Calculated properties

Compound; Symmetry; experiment; Theory; Remark; Result
BaLa2WO7; No. 14; -; HSE06 hybrid DFT; -; "electronic part of the relative permittivity (εel) 4.30; refractive index n 2.07; optical anisotropy Δn 0.037; sub-gap reflectivity R 0.122; electronic polarizability volume 20.2 Å³ per formula unit"
SrCaNiWO6; No. 7; -; r2SCAN+U and HSE06; -; "electronic part of the relative permittivity (εel) 4.37; ionic part of the relative permittivity 14.5; refractive index n 2.09; optical anisotropy Δn 0.012; sub-gap reflectivity R 0.124; electronic polarizability volume 15.1 Å³ per formula unit"
Ba2HfTe2S2; No. 139; -; r2SCAN and r2SCAN+rVV10; -; "electronic part of the relative permittivity (εel) 7.78; ionic part of the relative permittivity 17.7; refractive index n 2.79; optical anisotropy Δn 0.035; sub-gap reflectivity R 0.223; electronic polarizability volume 35.9 Å³ per formula unit"
dolomite-type BaSn(BO3)2; -; -; r2SCAN meta-GGA; -; "electronic part of the relative permittivity (εel) 3.04; ionic part of the relative permittivity 7.10; refractive index n 1.74; optical anisotropy Δn 0.102; sub-gap reflectivity R 0.074; electronic polarizability volume 12.5 Å³ per formula unit"
MgCdTe2; Amm2; -; HSE06 hybrid DFT; -; "electronic part of the relative permittivity (εel) 5.79; refractive index n 2.41; optical anisotropy Δn 0.133; sub-gap reflectivity R 0.170; electronic polarizability volume 19.9 Å³ per formula unit"
GaNbO4; No. 30; -; HSE06 hybrid DFT; -; "electronic part of the relative permittivity (εel) 4.73; refractive index n 2.17; optical anisotropy Δn 0.139; sub-gap reflectivity R 0.137; electronic polarizability volume 8.44 Å³ per formula unit"
AgGaMo2O8; No. 164; -; r2SCAN meta-GGA; has imaginary modes; "electronic part of the relative permittivity (εel) 3.62; refractive index n 1.90; optical anisotropy Δn 0.125; sub-gap reflectivity R 0.097; electronic polarizability volume 19.5 Å³ per formula unit; largest ωLO among the polar modes 978 cm-1"
ZrCl3; C2/m; -; HSE06 hybrid DFT; -; "electronic part of the relative permittivity (εel) 3.91; refractive index n 1.98; optical anisotropy Δn 0.485; sub-gap reflectivity R 0.108; electronic polarizability volume 11.9 Å³ per formula unit"
AlV3O9; No. 15; -; r2SCAN meta-GGA; -; "electronic part of the relative permittivity (εel) 3.71; ionic part of the relative permittivity 4.99; refractive index n 1.93; optical anisotropy Δn 0.047; sub-gap reflectivity R 0.100; electronic polarizability volume 21.4 Å³ per formula unit"
Ca2LaTaN4; No. 31; -; r2SCAN meta-GGA; -; "electronic part of the relative permittivity (εel) 5.38; ionic part of the relative permittivity 7.67; refractive index n 2.32; optical anisotropy Δn 0.126; sub-gap reflectivity R 0.158; electronic polarizability volume 19.9 Å³ per formula unit"
K2MgCl4; I4/mmm; -; HSE06 hybrid DFT; -; "electronic part of the relative permittivity (εel) 2.45; refractive index n 1.57; optical anisotropy Δn 0.008; sub-gap reflectivity R 0.049; electronic polarizability volume 14.5 Å³ per formula unit"
BaB4O7; No. 31; BaB4O7 (P21/c): refractive index 1.666 (powder, at 589 nm, greatest principal value, grain immersion in white light); r2SCAN meta-GGA; -; "electronic part of the relative permittivity (εel) 3.16; ionic part of the relative permittivity 5.84; refractive index n 1.78; optical anisotropy Δn 0.003; sub-gap reflectivity R 0.078; electronic polarizability volume 10.6 Å³ per formula unit"
M-SbOF; -; -; r2SCAN and r2SCAN+rVV10; -; "electronic part of the relative permittivity (εel) 3.75; ionic part of the relative permittivity 9.77; refractive index n 1.94; optical anisotropy Δn 0.122; sub-gap reflectivity R 0.102; electronic polarizability volume 5.52 Å³ per formula unit"
AuSnF6; P-1; -; r2SCAN+rVV10 and HSE06; -; "electronic part of the relative permittivity (εel) 2.53; ionic part of the relative permittivity 3.37; refractive index n 1.59; optical anisotropy Δn 0.131; sub-gap reflectivity R 0.052; electronic polarizability volume 9.20 Å³ per formula unit"
YCuO3; No. 57; -; r2SCAN meta-GGA; -; "electronic part of the relative permittivity (εel) 6.51; ionic part of the relative permittivity 7.00; refractive index n 2.55; optical anisotropy Δn 0.682; sub-gap reflectivity R 0.191; electronic polarizability volume 9.32 Å³ per formula unit"
YScN2; No. 166; -; HSE06 hybrid DFT; -; "electronic part of the relative permittivity (εel) 8.31; refractive index n 2.88; optical anisotropy Δn 0.016; sub-gap reflectivity R 0.235; electronic polarizability volume 8.80 Å³ per formula unit"
Na2HPO4; No. 14; Na2HPO4 (P21/m): refractive index 1.525 (at 589 nm, greatest principal value); r2SCAN meta-GGA; -; "electronic part of the relative permittivity (εel) 2.28; ionic part of the relative permittivity 4.15; refractive index n 1.51; optical anisotropy Δn 0.048; sub-gap reflectivity R 0.041; electronic polarizability volume 6.43 Å³ per formula unit"
Co2V2O5(SeO3)2; No. 11; -; HSE06 hybrid DFT; -; "electronic part of the relative permittivity (εel) 3.98; refractive index n 2.00; optical anisotropy Δn 0.223; sub-gap reflectivity R 0.110; electronic polarizability volume 26.4 Å³ per formula unit"
GeWO4; No. 113; -; r2SCANh; -; "electronic part of the relative permittivity (εel) 6.38; lowest optical phonon frequency ω_opt(Γ) 42 cm-1; max. Gamma-point phonon frequency (incl. LO/TO splitting) 992 cm-1"
Sr2MgAs2; Cmc21; -; r2SCAN and r2SCAN+rVV10; -; "electronic part of the relative permittivity (εel) 7.43; ionic part of the relative permittivity 6.33; refractive index n 2.73; optical anisotropy Δn 0.046; sub-gap reflectivity R 0.215; electronic polarizability volume 23.2 Å³ per formula unit"
HoTaO4; No. 15; -; r2SCAN meta-GGA; -; "electronic part of the relative permittivity (εel) 4.32; ionic part of the relative permittivity 14.3; refractive index n 2.08; optical anisotropy Δn 0.119; sub-gap reflectivity R 0.123; electronic polarizability volume 9.08 Å³ per formula unit"
Mg4(CN2)N2; Pnma; -; HSE06 hybrid DFT; -; "electronic part of the relative permittivity (εel) 4.19; refractive index n 2.05; optical anisotropy Δn 0.162; sub-gap reflectivity R 0.118; electronic polarizability volume 12.3 Å³ per formula unit"
K2Zn4Mn2Si4O15; No. 44; -; HSE06 hybrid DFT; -; "electronic part of the relative permittivity (εel) 2.71; refractive index n 1.65; optical anisotropy Δn 0.015; sub-gap reflectivity R 0.060; electronic polarizability volume 32.1 Å³ per formula unit"
Sr6TeSe5; C2/m; -; r2SCAN and r2SCAN+rVV10; -; "electronic part of the relative permittivity (εel) 4.85; ionic part of the relative permittivity 5.56; refractive index n 2.20; optical anisotropy Δn 0.001; sub-gap reflectivity R 0.141; electronic polarizability volume 50.7 Å³ per formula unit"